First-principles data

crystal  space group  method  cell volume per atom [A^3/atom]  expt.
La2O3  No. 166  r²SCAN  16.4  La2O3 (Ia-3): volume = 18.62 Å³/atom (diffraction)
Tl3GdBr6  No. 5  r2SCAN+rVV10  38.0  -